In experiments on Mg3As2 (Pn-3m), the volume is 22.70 Å³/atom (diffraction). PBEsol gives trigonal Mg3As2 a volume of 21.0 A^3/atom.
In the lab, unstrained Zn2CaP2 (P-3m1) shows a volume of 19.31 Å³/atom (diffraction). BLYP gives trigonal Zn2CaP2 in P-3m1 (uniaxial strain ε = -3% along [0001]) a volume of 19.8 A^3/atom.
Experimentally, AuSc (Pm-3m) has a volume of 19.14 Å³/atom (diffraction). r2SCAN gives cubic AuSc in Pm-3m a volume of 19.4 A^3/atom.
LDA gives Rb2KSiS3Cl in Cm a volume of 26.7 A^3/atom.
In the lab, unstrained InP (F-43m) shows a volume of 25.03 Å³/atom (diffraction). PET-MAD-S 1.6 (machine-learned potential) gives zincblende InP in F-43m (uniaxial strain ε = +0.75% along [001]) a volume of 25.8 A^3/atom.
r2SCAN gives rhombohedral AlRu2Re2V3 in R-3m a volume of 13.6 A^3/atom.
r2SCAN+rVV10 predicts that tetragonal Zr2SiPS2 in P-4m2 has a volume of 16.8 A^3/atom.
PET-OMat-S (machine-learned potential) gives rhombohedral TiHfN2 in R3m a volume of 13.5 A^3/atom.